Calculated properties

1. Cd5SSe4 (Cm): DFT (PBEsol) volume per atom 27.5 A^3/atom
2. amorphous indium silicon tin oxide (Si/(In+Si+Sn) = 0.26, Sn/(In+Si+Sn) = 0.23): r2SCAN+rVV10 (remark: a learned potential made the glass) 300 K min. thermal conductivity (Cahill-Pohl) 0.92 W/m-K, Cahill minimum lattice thermal conductivity κ_min at high temperature 1.0 W/m-K, longitudinal sound velocity 4.96 km/s, transverse sound velocity v_t 2.61 km/s
3. lithium actinium neptunium oxide (LiAcNpO5) (C2/c): r2SCAN meta-GGA c-axis electron effective mass 1.8 mₑ
4. VHSe (P21/m): r2SCAN+rVV10 real part of the dielectric constant at a wavelength of 633 nm 10, optical dielectric constant (imaginary part, 633 nm) 7.3
5. calcium ferrite-type MgAl2O4 (Pnma): HSEsol volume per atom 8.4 A^3/atom; vs experiment: MgAl2O4 (Fd-3m): volume 9.87 Å³/atom (diffraction)
6. Sc3RuZn8 (R3m): r2SCAN meta-GGA average Bader charge of Sc 1.49 e, average Bader charge of Ru -0.84 e, average Bader charge of Zn -0.45 e
7. ordered Sr0.5Ca0.5InBr3 (R3): HSE06 hybrid DFT theoretical minimum direct band gap 4.30 eV, theoretical SOC-corrected band gap 4.16 eV
8. KZnB3O6 (P-1), n-type carriers: HSE06+SOC maximum PF/τ at 300 K 3.2 ×10¹⁰ W/(m K² s), maximum PF/τ at 600 K 8.9 ×10¹⁰ W/(m K² s), maximum PF/τ at 900 K 16 ×10¹⁰ W/(m K² s)
9. calcium scandium zirconium oxide (Ca3Sc2ZrO9) (P-3m1): DFT (PBEsol) theoretical energy gap 0.00 eV
10. RhGeS3 (C2/m): r2SCAN+rVV10 volume per atom 20.0 A^3/atom
11. tetragonal Ba2HfS4(001) deposited on rhombohedral ferric oxide (10-11): r2SCAN+rVV10 interface separation energy 0.900 J/m^2, closest atomic contact across the interface 2.33 angstrom, interface dipole potential step ΔV -2.05 eV
12. Sr3SiO5 (I4/mcm): r2SCAN meta-GGA modulus of rigidity 57 GPa, Young modulus 142 GPa
13. scheelite-type ScVO4 (I41/a), Sc(V) defect, Δμ at the growth limit of lowest defect ΔH_f: r2SCAN with HSE06 band edges (remark: further charges may be stable) formation energy (charge 0, Fermi level at VBM) 3.59 eV, formation energy (charge -2, Fermi level at VBM) 6.20 eV
14. scandium copper nitride (Sc3CuN) (Cmcm): r2SCAN meta-GGA second-order elastic constant C44 42.4 GPa, second-order elastic constant C55 67.3 GPa, second-order elastic constant C66 38.5 GPa
15. PbCu2(SeO3)3 (P-1): r2SCAN meta-GGA volume per atom 14.3 A^3/atom
16. ruthenium niobium oxide (RuNb2O5) (C2/m): r2SCAN meta-GGA density ρ 5.45 g/cm³, energy relative to competing phases 66 meV atom⁻¹, crystal binding energy relative to isolated atoms 6.63 eV atom⁻¹, density of states at the Fermi level 0.14 per eV per atom
17. cerium hafnium nitride (CeHfN2) (R-3m): r2SCAN meta-GGA bulk modulus K 197 GPa
18. indium molybdenum oxide (In6MoO12) (R-3), In(Mo) defect, Δμ at the growth limit of lowest defect ΔH_f: r2SCAN with HSE06 band edges formation energy (charge 0, Fermi level at VBM) 5.18 eV, formation energy (charge -3, Fermi level at VBM) 8.24 eV
19. (0 0 1) LiCrP2O7 surface (P21), top layer O, then PO and O, from the bulk band edges: r2SCAN+U surface electron affinity 6.19 eV
20. ScNb2O6 (P21/c): r2SCAN meta-GGA (remark: has imaginary modes; without LO-TO splitting) highest phonon wavenumber at q = 0 (without LO–TO splitting) 727 cm⁻¹
21. hafnium titanium nitride (HfTi4N4) (I4/m), Pb(Ti) defect, 1-in-16 replacement: SevenNet-l3i5 (machine-learned potential) substitution energy E_sub 6.12 eV
22. manganese gallium selenide (MnGa2Se4) (I-42m), at 300 kelvin: r2SCAN meta-GGA median mean free path of heat-carrying phonons 87 nm, thermal-conductivity-weighted median phonon group velocity 2.0 km/s, median phonon lifetime (heat-carrying modes) 39 ps
23. L10 AgSbTe2: r2SCAN+rVV10 mean atoms-in-molecules (AIM) basin volume for Ag 21.1 Å^3, mean atoms-in-molecules (AIM) basin volume for Sb 25.6 Å^3, mean atoms-in-molecules (AIM) basin volume for Te 32.1 Å^3
24. HfSTe (P63mc): r2SCAN+rVV10 formation energy from the elements -1.41 eV atom⁻¹